Q: What does r²SCAN+rVV10 shifted to the HSE06 gap give for KTl2NdBr6 (R3)?
A: The refractive index at 589 nm (E ⊥ c) is 1.96 and the refractive index n<sub>c</sub> at 589 nm is 1.92.

Q: What does r²SCAN shifted to the HSE06 gap give for FeB<sub>2</sub> (Pnma, #62)?
A: The refractive index n along [100] at λ = 589 nm is 5.16, the n<sub>b</sub>(589 nm) is 7.28 and the refractive index n<sub>c</sub> at 589 nm is 8.05.

Task: estimate the r²SCAN shifted to the HSE06 gap result for Gd<sub>2</sub>Si<sub>4</sub>CN<sub>6</sub> (P2<sub>1</sub>/c, #14).
Answer: n<sub>b</sub>(589 nm) 2.29, index of refraction at 41° to the a-axis for a wavelength of 589 nm 2.31 and principal index of refraction at λ = 589 nm with vibration direction 11° from c 2.32

Q: What does r²SCAN+rVV10 shifted to the HSE06 gap give for Ga<sub>4</sub>GeSb<sub>2</sub>Te (I-42m, #121)?
A: The refractive index at 589 nm (E ⊥ c) is 4.86 and the refractive index n<sub>c</sub> at 589 nm is 4.84.

Q: What does r²SCAN+rVV10 shifted to the HSE06 gap give for C14H12ClCoN11 (P21)?
A: The principal index of refraction at λ = 589 nm with vibration direction 46° from c is 1.75, the index of refraction at 25° to the a-axis for a wavelength of 589 nm is 1.77 and the n<sub>b</sub>(589 nm) is 1.81.

Q: What does r²SCAN shifted to the HSE06 gap give for SrCuMg(PO<sub>4</sub>)<sub>2</sub> (P-1, #2)?
A: The refractive index at 589 nm for light polarized at 41° to b is 1.63, the index of refraction at 45° to the a-axis for a wavelength of 589 nm is 1.69 and the principal index of refraction at λ = 589 nm with vibration direction 13° from c is 1.69.

Measurements on GeO2 (P3221) find a refractive index of 1.695 (single crystal, at 589 nm, in the basal plane, polarizing microscope).
Task: estimate the r²SCAN shifted to the HSE06 gap result for GeO<sub>2</sub> (Cc, #9).
Answer: principal index of refraction at λ = 589 nm with vibration direction 35° from c 1.59, n<sub>b</sub>(589 nm) 1.60 and index of refraction at 36° to the a-axis for a wavelength of 589 nm 1.62

Task: estimate the r²SCAN+U shifted to the HSE06 gap result for Ac<sub>3</sub>Be<sub>2</sub>CrO<sub>8</sub> (P-3m1, #164).
Answer: refractive index at 589 nm (E ⊥ c) 2.02 and refractive index n<sub>c</sub> at 589 nm 2.06

Task: estimate the r²SCAN shifted to the HSE06 gap result for NpH<sub>3</sub> (Cmc2<sub>1</sub>, #36).
Answer: refractive index n along [100] at λ = 589 nm 3.03, n<sub>b</sub>(589 nm) 2.97 and refractive index n<sub>c</sub> at 589 nm 3.05

Q: What does r²SCAN+rVV10 shifted to the HSE06 gap give for YAgP<sub>2</sub>Se<sub>6</sub> (P-31c, #163)?
A: The refractive index at 589 nm (E ⊥ c) is 3.01 and the refractive index n<sub>c</sub> at 589 nm is 2.65.

Task: estimate the r²SCAN shifted to the HSE06 gap result for Ca2NbO3N (Cmc21).
Answer: refractive index n along [100] at λ = 589 nm 2.06, n<sub>b</sub>(589 nm) 2.23 and refractive index n<sub>c</sub> at 589 nm 2.21

Task: estimate the r²SCAN shifted to the HSE06 gap result for Ba<sub>3</sub>HfF<sub>10</sub> (Cmcm, #63).
Answer: refractive index n along [100] at λ = 589 nm 1.56, n<sub>b</sub>(589 nm) 1.54 and refractive index n<sub>c</sub> at 589 nm 1.56

Task: estimate the r²SCAN shifted to the HSE06 gap result for Rb<sub>2</sub>Na<sub>4</sub>Be<sub>2</sub>O<sub>5</sub> (P4<sub>2</sub>/mnm, #136).
Answer: refractive index at 589 nm (E ⊥ c) 1.66 and refractive index n<sub>c</sub> at 589 nm 1.65

Task: estimate the r²SCAN+U shifted to the HSE06 gap result for La<sub>4</sub>Mn<sub>3</sub>TiO<sub>12</sub> (P-1, #2).
Answer: refractive index at 589 nm for light polarized at 43° to b 2.35, index of refraction at 43° to the a-axis for a wavelength of 589 nm 2.74 and refractive index at 589 nm for light polarized nearly perpendicular to the ab plane 3.40

Task: estimate the r²SCAN+rVV10 shifted to the HSE06 gap result for C4H5N3BrCl (P-1).
Answer: refractive index at 589 nm for light polarized at 30° to b 1.61, principal index of refraction at λ = 589 nm with vibration direction 30° from c 1.92 and index of refraction at 37° to the a-axis for a wavelength of 589 nm 2.13

Q: What does r²SCAN shifted to the HSE06 gap give for Rb2Cu3F8 (C2/m)?
A: The principal index of refraction at λ = 589 nm with vibration direction 50° from c is 1.42, the index of refraction at 34° to the a-axis for a wavelength of 589 nm is 1.45 and the n<sub>b</sub>(589 nm) is 1.48.

Task: estimate the r²SCAN+U shifted to the HSE06 gap result for Ca2YMoO6 (C2/m).
Answer: principal index of refraction at λ = 589 nm with vibration direction 31° from c 2.21, refractive index at 589 nm for light polarized at 22° to b 2.21 and index of refraction at 56° to the a-axis for a wavelength of 589 nm 2.32

Q: What does r²SCAN+U+rVV10 shifted to the HSE06 gap give for K<sub>2</sub>MoCl<sub>6</sub> (C2/m, #12)?
A: The principal index of refraction at λ = 589 nm with vibration direction 44° from c is 2.00, the refractive index at 589 nm for light polarized at 44° to b is 2.06 and the n (λ = 589 nm, E nearly ⊥ bc) is 2.16.

Task: estimate the r²SCAN+U shifted to the HSE06 gap result for Bi<sub>2</sub>CoPdO<sub>6</sub> (P2<sub>1</sub>/c, #14).
Answer: refractive index n<sub>c</sub> at 589 nm 3.48, n<sub>b</sub>(589 nm) 3.54 and RI (589 nm, ⊥ bc plane) 3.64

Q: What does r²SCAN shifted to the HSE06 gap give for Tm<sub>2</sub>O<sub>2</sub>Se (P-3m1, #164)?
A: The refractive index at 589 nm (E ⊥ c) is 2.29 and the refractive index n<sub>c</sub> at 589 nm is 2.33.

Task: estimate the r²SCAN shifted to the HSE06 gap result for Ac<sub>3</sub>NpO<sub>6</sub>Cl<sub>3</sub> (P6<sub>3</sub>/m, #176).
Answer: refractive index at 589 nm (E ⊥ c) 2.04 and refractive index n<sub>c</sub> at 589 nm 2.10

Task: estimate the r²SCAN+rVV10 shifted to the HSE06 gap result for K<sub>2</sub>CdBr<sub>3</sub>Cl (Immm, #71).
Answer: refractive index n along [100] at λ = 589 nm 1.75, n<sub>b</sub>(589 nm) 1.78 and refractive index n<sub>c</sub> at 589 nm 1.78

Q: What does r²SCAN shifted to the HSE06 gap give for CaGa<sub>2</sub>SiO<sub>6</sub> (C2/c, #15)?
A: The RI (589 nm, ⊥ bc plane) is 1.69, the n<sub>b</sub>(589 nm) is 1.70 and the refractive index n<sub>c</sub> at 589 nm is 1.76.

Q: What does r²SCAN+U shifted to the HSE06 gap give for SrMg<sub>2</sub>VF<sub>8</sub> (Cmmm, #65)?
A: The refractive index n along [100] at λ = 589 nm is 1.44, the n<sub>b</sub>(589 nm) is 1.44 and the refractive index n<sub>c</sub> at 589 nm is 1.47.

In experiments on ZnP2 (P43212), the refractive index is 3.28 (single crystal, at 632.8 nm, in the basal plane, 293 K) and the refractive index is 3.115 (single crystal, at 632.8 nm, along c, 293 K).
Task: estimate the r²SCAN shifted to the HSE06 gap result for α-ZnP2 (P43212).
Answer: refractive index at 589 nm (E ⊥ c) 3.27 and refractive index n<sub>c</sub> at 589 nm 3.17

Task: estimate the r²SCAN shifted to the HSE06 gap result for double perovskite LiNd<sub>2</sub>OsO<sub>6</sub>.
Answer: principal index of refraction at λ = 589 nm with vibration direction 4° from c 2.26, index of refraction at 37° to the a-axis for a wavelength of 589 nm 2.31 and refractive index at 589 nm for light polarized at 17° to b 2.40

Q: What does r²SCAN shifted to the HSE06 gap give for GdCu<sub>3</sub>(OH)<sub>6</sub>Cl<sub>3</sub> (P-3m1, #164)?
A: The refractive index at 589 nm (E ⊥ c) is 1.84 and the refractive index n<sub>c</sub> at 589 nm is 1.80.

Q: What does r²SCAN+rVV10 shifted to the HSE06 gap give for NaIBr<sub>3</sub> (P-1, #2)?
A: The principal index of refraction at λ = 589 nm with vibration direction 19° from c is 1.73, the refractive index at 589 nm for light polarized at 28° to b is 3.05 and the index of refraction at 46° to the a-axis for a wavelength of 589 nm is 3.19.

Q: What does r²SCAN shifted to the HSE06 gap give for HfSnO<sub>4</sub> (Cmmm, #65)?
A: The refractive index n along [100] at λ = 589 nm is 1.96, the n<sub>b</sub>(589 nm) is 1.97 and the refractive index n<sub>c</sub> at 589 nm is 2.07.

Q: What does r²SCAN+rVV10 shifted to the HSE06 gap give for CaGd<sub>2</sub>Po<sub>4</sub> (P2/m, #10)?
A: The principal index of refraction at λ = 589 nm with vibration direction 35° from c is 3.64, the n<sub>b</sub>(589 nm) is 4.00 and the index of refraction at 17° to the a-axis for a wavelength of 589 nm is 4.63.

Q: What does r²SCAN+rVV10 shifted to the HSE06 gap give for PbNpBr<sub>6</sub> (C2/m, #12)?
A: The n<sub>b</sub>(589 nm) is 2.05, the principal index of refraction at λ = 589 nm with vibration direction 41° from c is 2.16 and the index of refraction at 24° to the a-axis for a wavelength of 589 nm is 2.19.

Q: What does r²SCAN+rVV10 shifted to the HSE06 gap give for RbPbCuCl<sub>6</sub> (C2, #5)?
A: The principal index of refraction at λ = 589 nm with vibration direction 38° from c is 1.98, the index of refraction at 47° to the a-axis for a wavelength of 589 nm is 2.21 and the n<sub>b</sub>(589 nm) is 2.47.